- Sr2Au2ZnSi5 (space group Amm2): DFT-LDA ΔEf -0.44 eV atom⁻¹
- CsK3As2O5 (space group Cm): r2SCAN meta-GGA ΔEf -1.70 eV atom⁻¹
- MnNi2CuN (space group P4/mmm): DFT (PBEsol) (remark: not the ground state) ΔEf -0.12 eV atom⁻¹
- Pb3BiV3O12 (space group Cc): rVV10 ΔEf -2.10 eV atom⁻¹
- Sr4IrGe (space group C2/c): r2SCAN meta-GGA ΔEf -0.37 eV atom⁻¹
- TaV2Pt (space group Ama2): r2SCAN meta-GGA ΔEf -0.47 eV atom⁻¹
- nickel tellurite (space group Pnma): HSEsol ΔEf -1.20 eV atom⁻¹
- BaPtSn (space group P213): r2SCAN meta-GGA ΔEf -0.96 eV atom⁻¹
- CrC6O6 (space group Pnma): r²SCAN0 ΔEf -0.68 eV atom⁻¹
- KSnAsS5 (space group Pbam): r²SCAN+rVV10 ΔEf -0.61 eV atom⁻¹
- C0.073Ge0.927 (space group Fd-3m), chemically disordered alloy: r2SCAN meta-GGA ΔEf 0.17 eV atom⁻¹
- low-temperature argyrodite Ag8SnSe6: BEEF-vdW ΔEf -0.16 eV atom⁻¹; vs measured: formation enthalpy = -320.4 kJ/mol (EMF with Ag4RbI5 solid electrolyte)
- Ca2CdO3 (space group Immm): SCAN (remark: doubtful: it includes the strain energy of another functional's geometry) ΔEf -2.63 eV atom⁻¹
- TaSi5C6 (space group P3m1): MS-B86bl ΔEf -0.12 eV atom⁻¹
- Ba2RuInO6 (space group Fm-3m): HSE06 hybrid DFT (remark: not the ground state) ΔEf -2.00 eV atom⁻¹
- marcasite-type osmium diphosphide (space group Pnnm): r²SCAN+D4 ΔEf -0.64 eV atom⁻¹; vs measured: formation enthalpy = -33 kcal/mol, or -0.477 eV/atom (298 K)
- Ba5Y8Mn4O21 (space group I4/m): r²SCAN+U ΔEf -3.28 eV atom⁻¹
- V2P5O16 (space group P2/c): r2SCAN meta-GGA ΔEf -2.42 eV atom⁻¹
- Cr4SnGeN2 (space group P-6m2): r2SCAN meta-GGA ΔEf -0.32 eV atom⁻¹
- Ti2VNi3 (space group R-3m): DFT (PBEsol) ΔEf -0.31 eV atom⁻¹
- YAlTe3 (space group Ama2): r²SCAN+rVV10 ΔEf -1.07 eV atom⁻¹
- InGa3Al2N6 (space group C222): PET-OMAD-S (machine-learned potential) ΔEf -0.77 eV atom⁻¹
- Ni4TiSi3 (space group Cmm2): RPA@r²SCAN (remark: doubtful: it includes the strain energy of another functional's geometry) ΔEf -0.32 eV atom⁻¹
- BaPb2Bi2 (space group R-3m): r2SCAN meta-GGA ΔEf -0.50 eV atom⁻¹